Simulation summary

## orthorhombic KPtB in Cmce
r²SCAN results
width of the photon-energy interval showing hyperbolic behaviour: 0.34 eV
chroma C*: 15
lightness L*: 75
a* (CIE 1976 L*a*b*): -1
CIE 1976 colour parameter b*: 15
lowest principal plasma energy: 1.01 eV

## rhombohedral K4ZnAs2 in R-3m
PET-OMAD-S (machine-learned potential) results
elastic constant C44: 2.91 GPa
highest Γ-point phonon frequency of the simulation cell: 328.0 1/cm
Poisson's ratio (Voigt–Reuss–Hill average): 0.320
longitudinal wave speed cL in a polycrystal: 3.099 km s⁻¹
vt (polycrystal): 1.595 km s⁻¹
Debye temperature derived from elastic moduli: 161.8 K

## cubic Li2AgAl in F-43m, (110) surface plane, thickness t = 8.8 Å
PBE+D4 results
density of states within about 0.2 eV of the Fermi energy: 0.311 states/eV per atom

## NdPt2B2C in I4/mmm
r2SCAN+rVV10 results
mean atomic volume: 13.1 Å^3/atom

## cadmium dolomite (Cd0.5Mg0.5CO3)
PBEsol results
mean atomic volume: 10.3 Å^3/atom
measured: volume 10.30 Å³/atom (diffraction)

## cubic Ti3Pt4Sb4 in P-43m
r²SCAN results
magnetic moment per atom: 0.00 μ_B/atom

## LiGaSiS4 in I-4
HSEsol results
theoretical direct gap Eg^dir: 4.06 eV
theoretical density: 2.74 g cm⁻³
measured: LiGaSiS4 (monoclinic): density 2.565 g/cm³ (single crystal, calculated from X-ray cell)

## tetragonal BiOF (bismuth oxyfluoride) in I4/m
HSE06 results
theoretical direct gap Eg^dir: 4.74 eV
theoretical density: 6.11 g cm⁻³
decomposition energy (negative if stable): 44 meV/atom
measured: BiOF (P4/nmm): band gap 3.4 eV; BiOF (zavaritskite, P4/nmm): density 9.21 g/cm³ (from X-ray cell)

## trigonal NaScF4 (sodium scandium tetrafluoride) in P3
r²SCAN results
ΔEf: -3.82 eV/atom

## Mn7O8 in Fm-3m, double counting: following, kelvin: 600
PBEsol+DMFT at 600 K results
smaller of the magnetic-ion shares of the valence and conduction band edge states in DMFT, taken as 0 when no gap exists or a wide band sets it: 22 %

## zinc-blende beryllium selenide in F-43m
PET-OMAD-S (machine-learned potential) results
B0: 76 GPa
measured: bulk modulus 92.2 GPa (zinc blende (B3), powder, 300 K)

## InBiPBr, sheet, two layers, turned 180°, Bi over Br
PBE+D3(BJ) results
remark: doubtful
density of states within about 0.2 eV of the Fermi energy: 0.214 states/eV per atom